Simulation summary

1. Ba₆AgIn intermetallic [I4/mmm]: r2SCAN meta-GGA energy above hull 20 meV/atom, cohesive energy 2.41 eV/atom, states at Fermi level 0.41 per eV per atom, unenhanced Sommerfeld coefficient 7.84 mJ/(mol K²), density 4.19 g/cm³
2. FeB-type manganese monoboride (MnB): PBEsol+DMFT electronic heat capacity coefficient γ 19.568 mJ/(mol K²) [observed: Sommerfeld coefficient 5.48 mJ/(mol K²)]
3. fluorite-type barium dichloride (BaCl2): r2SCAN+rVV10 vibrational entropy (50 K) 16.8 J/(mol K), vibrational entropy (100 K) 47.7 J/(mol K), vibrational entropy (200 K) 92.1 J/(mol K), vibrational entropy (298 K) 120.3 J/(mol K), vibrational entropy (600 K) 171.9 J/(mol K), vibrational entropy (1000 K) 209.7 J/(mol K) [observed: BaCl2 (Pnma): standard entropy 123.7 J/(mol K) (298.15 K, evaluated compilation)]
4. CrPd₄Pt intermetallic [Pmmm]: r2SCAN meta-GGA energy above hull 58 meV/atom, cohesive energy 4.37 eV/atom, states at Fermi level 1.45 per eV per atom, unenhanced Sommerfeld coefficient 20.52 mJ/(mol K²), density 12.58 g/cm³, formation energy with spin-orbit coupling -0.107 eV/atom
5. yttrium ruthenium rhodium germanide (Y₂RuRhGe₂) [Pmc2₁]: r2SCAN meta-GGA energy above hull 11 meV/atom, cohesive energy 5.54 eV/atom, states at Fermi level 0.47 per eV per atom, unenhanced Sommerfeld coefficient 6.66 mJ/(mol K²), density 7.81 g/cm³
6. strontium rhodium arsenide (Sr₃Rh₄As₄) [Pmmm]: r2SCAN meta-GGA energy above hull 56 meV/atom, cohesive energy 4.40 eV/atom, states at Fermi level 0.45 per eV per atom, unenhanced Sommerfeld coefficient 11.8 mJ/(mol K²), density 7.09 g/cm³
7. MnPd4Ag3 [I4/mmm]: r2SCAN meta-GGA energy above hull 29 meV/atom, cohesive energy 3.72 eV/atom, states at Fermi level 0.32 per eV per atom, unenhanced Sommerfeld coefficient 5.92 mJ/(mol K²), density 10.59 g/cm³
8. rubidium thallium uranium sulfide (Rb₃Tl₂US₆) [C2/m]: r2SCAN+rVV10 energy above hull 60 meV/atom, cohesive energy 3.78 eV/atom, states at Fermi level 0.24 per eV per atom, unenhanced Sommerfeld coefficient 6.8 mJ/(mol K²), density 5.28 g/cm³, formation energy with spin-orbit coupling -1.131 eV/atom
9. MgZnO2 [Pna21]: a learned potential, harmonic, at constant volume, without any electrons' part, on a structure that the potential relaxed and DFT didn't harmonic heat capacity at 298 K by a learned potential 74.8 J/(mol K)
10. Mg₄Sn₅ intermetallic [I4/mmm]: r2SCAN meta-GGA energy above hull 206 meV/atom, cohesive energy 2.54 eV/atom, states at Fermi level 0.49 per eV per atom, unenhanced Sommerfeld coefficient 10.35 mJ/(mol K²), density 5.21 g/cm³, formation energy with spin-orbit coupling 0.035 eV/atom
11. niobium boride (Nb₃B₂) [P4/mbm]: PBEsol+DMFT electronic heat capacity coefficient γ 3.645 mJ/(mol K²)
12. yttrium ruthenium zinc boride (Y₂RuZnB) [P4/mmm]: PBEsol+DMFT electronic heat capacity coefficient γ 9.185 mJ/(mol K²)